formula	space group	system	theory	remark	result	observed
Cd2Hg2S3Se	Pm	P incorporated on the S sublattice (P_S) (site 1 of 3), 1 in 12	DFT-HSE06	-	computed largest energy gap near the Fermi level 0.854 eV; computed electronic gap between occupied and empty levels 0.000 eV	-
chalcopyrite CuAlS2	I-42d	-	Boltzmann equation in r2SCAN	-	off-diagonal share of the lattice thermal conductivity at room temperature from r2SCAN Boltzmann transport 1.81 %; highest-to-lowest directional ratio of lattice thermal conductivity κl at room temperature obtained by solving the BTE with r2SCAN force constants 1.03; r2SCAN BTE phonon thermal conductivity κph in the direction of poorest heat conduction at room temperature 6.90 W/(m K); average relative linewidth ⟨Γ/ω⟩ at room temperature from the r2SCAN phonon Boltzmann equation 2.39 %; isotropic average of the lattice thermal conductivity at room temperature at the r2SCAN level 7.05 W/(m K)	-
BeSiO3	Ibam	-	DFT-r2SCAN	-	n-type DOS effective mass 0.51 m_e; effective density of states in the conduction band at room temperature 9.2e+18 per cm³; spacing of the two lowest CBs 2.61 eV; mh* 2.3 m_e; mh* (DOS) 2.3 m_e; Nv at room temperature 9e+19 per cm³	-
ordered In0.5Al0.5N	Pna2_1	Sn incorporated on the In sublattice (Sn_In)	r2SCAN with HSE06 band edges	-	(0/+) donor level above the valence band 2.75 eV; (0/+) donor level below the conduction band 0.03 eV	-
orthorhombic Ta5B6(010)/cubic RuAl(110)	-	-	r2SCAN+rVV10	-	smallest cross-interface atomic separation 1.93 Å	-
Sn4Ge4SeSTe6	Pm	-1% biaxial strain in the (001) plane	DFT-HSE06	-	computed energy band gap 0.44 eV	-
TiV4W	F-43m	+2% biaxial strain in the (001) plane, other dimensions held	TM	-	electronic density of states near the Fermi level (within about 0.2 eV) 1.631 states/eV per atom; strain-induced change in total energy 13.55 meV atom⁻¹; half-trace of the in-plane stress tensor (compression negative) 7.332 GPa	-
germanium monotelluride (GeTe)	R-3m	2D slab, 1 layer	r2SCAN+rVV10	-	cleavage energy Ecl 0.28 J m-2	-
Be4MnO5	R3m	-	r2SCAN+U	-	modulus of rigidity 118 GPa; Young's modulus (Y) 294 GPa	-
Zr4AuGa	I422	-	DFT-PBEsol	-	atomic volume 20.1 Å³ per atom	-
AuSn2	Fm-3m	-	vdW-DF3-opt2	-	atomic volume 25.7 Å³ per atom	AuSn2 (Pbca): volume 23.72 Å³/atom (diffraction)
BaSF6	C2	-	HISS+SOC	-	computed minimum vertical band gap 7.060 eV	-
Y2Co5Ni5	Pmmm	-	DFT-r2SCAN	-	intraband plasma frequency 3.84 eV; root mean square (RMS) electron velocity on the Fermi surface 3.43 ×10⁵ m/s; λ × ρ0 15.1 ×10⁻¹⁶ Ω m²; ωp,min 3.39 eV; maximum Drude plasma frequency 4.15 eV; resistivity × MFP along the best axis 12.9 ×10⁻¹⁶ Ω m²	-
Ta2Ge	Pnma	-	DFT-r2SCAN	-	electron occupation of the 5d subshell per tantalum atom 4.1; Ta 5d-band center vs. EF (occupied states) -2.70 eV; electron occupation of the 4s subshell per germanium atom 1.2; Ge 4s-band center vs. EF (occupied states) -10.23 eV; electron occupation of the 4p subshell per germanium atom 3.0; Ge 4p-band center vs. EF (occupied states) -4.26 eV	-
Ba2Fe(BO3)2	P-1	at 600 K	r2SCAN+U	-	phononic part of the thermal conductivity 1.3 W/(m K); lattice thermal conductivity without isotope scattering 1.3 W/(m K); κ_lat (grain size 100 nm) 1.2 W/(m K); thermal diffusivity of the lattice 0.46 mm²/s; CV/V 2.83 MJ/(m³ K); heat-capacity-weighted phonon–phonon linewidth in per cent of frequency 7.6	-
Cs2PdH4	P42/mnm	+1.2% uniaxial strain along [001]	DFT-PBEsol	without LO-TO splitting	top zone-centre optical mode 1866 cm-1	-
Dion–Jacobson layered perovskite CsLaNb2O7	-	electron transport	r2SCAN+SOC	-	Seebeck coefficient α for a doping density of 1e+18/cm³ at 600 K -592 μV/K; Seebeck coefficient α for a doping density of 1e+19/cm³ at 600 K -394 μV/K; Seebeck coefficient α for a doping density of 1e+20/cm³ at 600 K -200 μV/K; Seebeck coefficient α for a doping density of 1e+21/cm³ at 600 K -42 μV/K	-
TiNbNi2Zn2	P-3m1	-0.75% biaxial strain in the (0001) plane	WC	-	electronic density of states near the Fermi level (within about 0.2 eV) 0.469 states/eV per atom	-
TaTi2Ru	P4/mmm	-	DFT-r2SCAN	-	atomic volume 15.9 Å³ per atom	-
MgCdHgS3	Imm2	-	HSEsol	-	computed energy band gap 1.96 eV	-
Na2ZrOsO6	Fm-3m	-	DFT-r2SCAN	-	magnetization M 0.00 μB per atom	-
YNiCuSn2	I-4m2	Mössbauer hyperfine parameters of 119Sn	DFT-r2SCAN	-	δ(Sn) relative to CaSnO3 or SnO2 1.68 mm/s; quadrupolar splitting for Sn -0.91 mm/s; electric field gradient Vzz at Sn 10.7 ×10²¹ V/m²; tin electric field gradient (EFG) asymmetry parameter 0.42	-
Y5AgAu4	P4/mmm	-	DFT-r2SCAN	metallic, and in good metals electrons carry most of the heat	B/G 2.66; P-wave velocity VP 3.74 km/s; transverse acoustic velocity 1.87 km/s; average sound velocity 2.10 km/s; θD 219 K; κL,min 0.51 W/(m K)	-
HfTi4In	Cmmm	-	DFT-r2SCAN	-	magnetization M 0.00 μB per atom	-
Ca2TeI2	P-3m1	-	r2SCAN+rVV10	-	computed energy band gap 2.85 eV	-
cuprous selenide (Cu2Se)	P42_12	-	DFT-r2SCAN	-	interband part of Im ε(ω) at a photon energy of 3 eV 8.7; interband part of Im ε(ω) at a photon energy of 5 eV 5.9	-
PbZn3Se3Te	P3m1	-	DFT-PBEsol	-	formation enthalpy -0.46 eV per atom	-
CuSnAsS4	Imma	free holes	r2SCAN+SOC	The undoped crystal's own electrons and holes change the coefficient by 10 μV/K or more up to 10¹⁸ per cm³ at 300 K, up to 10¹⁹ at 600 K and up to 10²⁰ at 900 K, and the second set's often at heavier doping and lower temperature too. Those values, of which some even have their sign reversed, hang on the gap, and on giving electrons and holes the same relaxation time. r2SCAN usually makes a gap too narrow. HSE06 gives these bands a gap of 0.66 eV	Seebeck coefficient α for a doping density of 1e+18/cm³ at room temperature 597 μV/K; Seebeck coefficient α for a doping density of 1e+19/cm³ at room temperature 428 μV/K; Seebeck coefficient α for a doping density of 1e+20/cm³ at room temperature 236 μV/K; Seebeck coefficient α for a doping density of 1e+21/cm³ at room temperature 68 μV/K	-
K2ZnTe2	Ibam	electron transport	HSE06+SOC	-	Seebeck coefficient α for a doping density of 1e+18/cm³ at room temperature -507 μV/K; Seebeck coefficient α for a doping density of 1e+19/cm³ at room temperature -310 μV/K; Seebeck coefficient α for a doping density of 1e+20/cm³ at room temperature -127 μV/K; Seebeck coefficient α for a doping density of 1e+21/cm³ at room temperature -51 μV/K	-
La5Mg2	C2/m	-	DFT-r2SCAN	metallic, and in good metals electrons carry most of the heat	B/G 1.58; P-wave velocity VP 3.19 km/s; transverse acoustic velocity 1.87 km/s; average sound velocity 2.07 km/s; θD 189 K; κL,min 0.36 W/(m K)	-
Sc3FeCo2	P4/mmm	-	r2SCAN+SOC	-	total spin magnetisation (μ₀M_spin) 0.30 T	-
MgSnP2	Pca2_1	-	DFT-HSE06	-	computed direct band gap 2.16 eV; computed band gap in the presence of spin-orbit coupling 2.14 eV	-